Simulation summary

PBE0 run on rutile MgF2 (P42/mnm) finished: calculated band-gap energy = 10.16 eV [experiment: band gap 12.4 eV (reflectance)]
HSE run on monoclinic ordered PbSn₃Se₃.₅S₀.₅ (Cm), -2% (010) biaxial strain finished: calculated band-gap energy = 0.83 eV
r²SCAN run on tetragonal YFeIrSi₂ (I4̄m2), -2% (001) biaxial strain finished: calculated band-gap energy = 0.00 eV
GGA-PBEsol run on MgLaGa2Al (I-4m2), (100) surface, 10.8 Å film finished: calculated band-gap energy = 0.00 eV
r²SCAN run on Ba(BF4)F (Amm2) finished: calculated band-gap energy = 8.03 eV
HSE06+D3 run on trigonal cesium platinide (P3̄m1) finished: calculated band-gap energy = 1.82 eV
GW (G0W0@r2SCAN) run on tetragonal Os₂Sn₃ (P4̄c2) finished: calculated band-gap energy = 0.51 eV
DD-r2SCANH run on tetragonal perovskite potassium niobate, uniaxial [001] strain of +1% finished: calculated band-gap energy = 3.58 eV
r2SCAN0 run on trigonal Hf₂SnPtS₈ (P3m1) finished: calculated band-gap energy = 2.40 eV
HSE run on cubic LiGdAuAl (F4̄3m) finished: calculated band-gap energy = 0.43 eV
HSEsol run on hexagonal EuCu (P6₃/mmc) finished: calculated band-gap energy = 0.00 eV
HSE run on B2 MnPd (Pm3̄m), +2.4% (001) biaxial strain (remark: not the ground state) finished: calculated band-gap energy = 0.00 eV [experiment: unstrained MnPd (P4/mmm): band gap 0 eV (metallic, no gap)]
r²SCAN run on cubic Cu₂P (111) (Fm3̄m), 9.4 Å thick film finished: calculated band-gap energy = 0.00 eV
PBE0 run on trigonal CoGa₁₅Si₁₆O₄₈ (P31m) finished: calculated band-gap energy = 3.03 eV
HSE run on rhombohedral K₂Pb(CO₃)₂ (R3̄m) finished: calculated band-gap energy = 4.58 eV
r2SCAN+D3(BJ)-ATM run on cubic copper aluminate (Fd3̄m) finished: calculated band-gap energy = 0.00 eV